Calculated properties

trigonal NaTlWF6 (sodium thallium tungsten fluoride) (No. 163) was studied in r2SCAN+U, where its mean Bader basin volume (Na) equals 8.4 Å³, its mean Bader basin volume (Tl) equals 32.5 Å³, its mean Bader basin volume (W) equals 11.3 Å³ and its mean Bader basin volume (F) equals 17.3 Å³.
The (011) surface of NaHSeO4 (P21/c) (ending in O over O and O, from the bulk band edges) was studied in r2SCAN meta-GGA, where its surface ionization energy equals 8.2 eV.
tetragonal CaAu4Al8Si (calcium gold aluminum silicide) (No. 139) was studied in r2SCAN meta-GGA, where its computed band gap with spin-orbit coupling equals 0.00 eV.
Within r2SCAN meta-GGA, tetragonal Zr6MoZn intermetallic (No. 139) is found to have a states at the Fermi level of 0.81 per eV per atom.
amorphous HfSiBaAlOx (Hf:Si:Ba:Al = 67:14:13:6) was studied in r2SCAN+rVV10 (remark: a learned potential made the glass; this method failed its lab check; its conductivities tend to be low), where its Allen-Feldman thermal conductivity at 300 K equals 0.658 W/(m K) and its thermal diffusivity at 300 K equals 0.293 mm²/s.
Within r2SCAN meta-GGA, orthorhombic AgBiOF2 (No. 63) is found to have a mean electron effective mass of 0.59 electron masses.
trigonal PdNiIn2Bi intermetallic (No. 156) was studied in r2SCAN meta-GGA, where its lattice constant a equals 4.487 Å, its lattice constant c equals 5.930 Å, its density equals 9.698 g/cm³, its mean distance to the nearest neighbour equals 2.770 Å, its shortest distance from In to its first shell of neighbours equals 2.745 Å and its longest distance from In to its first shell of neighbours equals 3.256 Å.
Within r2SCAN+rVV10, amorphous SiAlTeOx (Si:Al:Te = 10:7:83) (remark: a learned potential made the glass; this method failed its lab check; its conductivities tend to be low) is found to have a Allen-Feldman thermal conductivity (600 K) of 0.602 W/(m K).
Within r2SCAN+rVV10, orthorhombic BaSc2Se4 (barium scandium selenide) (No. 63) is found to have a nearest neighbours (Sc–Se) of 2.62 Å and a nearest neighbours (Ba–Se) of 3.17 Å.
triclinic Ag2Zn2Ga5 intermetallic (No. 2) was studied in r2SCAN meta-GGA, where its absorption of a small sphere in water (400 to 700 nm) equals 7.2 μm²/μm³ and its absorption of a small sphere in water (700 to 1350 nm) equals 2.4 μm²/μm³.
Within r2SCAN meta-GGA, naldrettite (Pd2Sb) is found to have a states at the Fermi level per eV per atom of its element (Pd 4d) of 0.15, a states at the Fermi level per eV per atom of its element (Sb 5s) of 0.054 and a states at the Fermi level per eV per atom of its element (Sb 5p) of 0.28.
Within r2SCAN meta-GGA, LaMn2Pt3 (P6/mmm) is found to have a log moment slope with log volume of 0.45 and a hydrostatic bulk modulus of 137 GPa.
monoclinic C20H8Cl4N2 (No. 14) was studied in CHGNet 0.3.0+D3(BJ) (machine-learned potential), where its volume equals 12 Å³ per atom. In experiments on C20H8Cl4N2 (P21/c), the volume is 11.88 Å³/atom (150 K, diffraction).
Within HSE06+BSE, hexagonal BN (No. 187) (ε_[1-100] = +1%, uniaxial) is found to have a binding energy of the lowest direct exciton of 0.652 eV, an energy of the lowest bright exciton of 5.088 eV and a refractive index at 589 nm with excitons of 2.188. When unstrained BN (hBN, P63/mmc) is measured, the exciton binding energy is 149 meV (single crystal, optical absorption and cathodoluminescence). When unstrained BN (zinc blende, F-43m) is measured, the refractive index is 2.1 (300 K, infrared).
CsYHgSe3 (Cmcm) was studied in r2SCAN+rVV10, where its elastic constant (C44) equals 12.1 GPa, its elastic constant (C55) equals 20.2 GPa and its elastic constant (C66) equals 16.1 GPa.
Rh3InBi2 (P6/mmm) was studied in rev-vdW-DF2, where its formation energy equals -0.1 eV per atom.
orthorhombic NiP2 (nickel phosphide) (No. 58) was studied in r2SCAN meta-GGA, where its volume equals 14 Å³ per atom. In experiments on NiP2 (C2/c), the volume is 14.50 Å³/atom (diffraction).
Within r2SCAN with HSE06's shift, amorphous TaHfOx (Ta:Hf = 60:40) (remark: a learned potential made the glass) is found to have a computed Tauc gap of 4.648 eV and a refractive index at 633 nm of 2.117.
Within r2SCAN+rVV10, monoclinic Sb2C4O5F12 (No. 15) is found to have an energy above hull of 175 meV/atom, a cohesive energy of 4.48 eV/atom, a density of 3.21 g/cm³ and a formation energy with spin-orbit coupling of -1.812 eV/atom.
Within HSE06 hybrid DFT, N incorporated on the O sublattice in scheelite-type YVO4 (No. 88) (remark: further charges may be stable) is found to have a transition level above valence band (0/-1) of 2.06 eV and a transition level below conduction band (0/-1) of 2.34 eV.
monoclinic Mg2HfTi3O10 (magnesium hafnium titanium oxide) (No. 8) was studied in HSE06 hybrid DFT, where its lattice constant a equals 9.855 Å, its lattice constant b equals 3.791 Å and its lattice constant c equals 10.08 Å.
orthorhombic CoWO3F2 (No. 63) was studied in r2SCAN+U shifted to the HSE06 gap, where its onset of direct absorption at 1 per μm equals 4.01 eV, its computed onset above band gap equals 0.05 eV, its onset of direct absorption at 10 per μm equals 4.62 eV, its direct absorption at 589 nm equals 0.00 per μm and its efficiency of an ideal solar cell 0.5 μm thick by direct absorption equals 0.0 %.
Within r2SCAN meta-GGA, orthorhombic Ga3N2 (gallium nitride) (No. 36) is found to have a density of 6.16 g/cm³, an energy above competing phases of 41 meV/atom, a cohesive energy of 4.10 eV/atom and a states at Fermi level of 0.08 per eV per atom.
rhombohedral V4Pt intermetallic (No. 166) was studied in MS1, where its volume equals 13 Å³ per atom.
tetragonal BaPdAgSn2 intermetallic (No. 119) was studied in r2SCAN meta-GGA, where its colour CIELAB (L*) equals 71, its colour CIELAB (a*) equals 8, its colour CIELAB (b*) equals 1 and its colour CIELAB (C*) equals 8.
Within r2SCAN+rVV10, monoclinic Cu(H2PO2)2 (No. 14) is found to have an energy above hull of 176 meV/atom, a cohesive energy of 3.95 eV/atom and a density of 2.85 g/cm³.
cubic K4BaPu3O12 (potassium barium plutonium oxide) (No. 229) was studied in r2SCAN meta-GGA, where its energy above hull equals 39 meV/atom, its cohesive energy equals 5.06 eV/atom, its density equals 6.07 g/cm³ and its formation energy with spin-orbit coupling equals -2.669 eV/atom.
tetragonal Ni3B2 (nickel boride) (No. 127) was studied in r2SCAN meta-GGA, where its shear modulus equals 96.5 GPa and its Young's modulus equals 260 GPa.
Within r2SCAN+rVV10, orthorhombic Sn3BiAs4 (tin bismuth arsenide) (No. 65) is found to have a width of hyperbolic range of 0.00 eV and a mean interband ε2 from 800 to 2500 nm of 53.
monoclinic C7H8ClN3O4 (No. 9) was studied in r2SCAN+rVV10, where its shear modulus equals 6.5 GPa, its Young's modulus equals 17.1 GPa, its Poisson ratio equals 0.31, its density equals 1.70 g/cm³, its hydrostatic bulk modulus equals 14.0 GPa and its universal anisotropy index equals 2.8.
Within r2SCAN+U, monoclinic MoP2O7 (No. 4) is found to have an elastic constant (C44) of 78.6 GPa, an elastic constant (C55) of 26.0 GPa, an elastic constant (C66) of 66.9 GPa, an elastic constant (C15) of -16.5 GPa, an elastic constant (C25) of -31.8 GPa and an elastic constant (C35) of -17.2 GPa.
cubic Ag2Bi intermetallic (No. 227) was studied in r2SCAN meta-GGA, where its electrons per atom (filled shells, Ag 4d) equals 9.9, its band centre from the Fermi level (filled shells, Ag 4d) equals -4.75 eV, its electrons per atom (filled shells, Bi 6s) equals 2.0, its band centre from the Fermi level (filled shells, Bi 6s) equals -10.91 eV, its electrons per atom (filled shells, Bi 6p) equals 3.3 and its band centre from the Fermi level (filled shells, Bi 6p) equals -3.13 eV.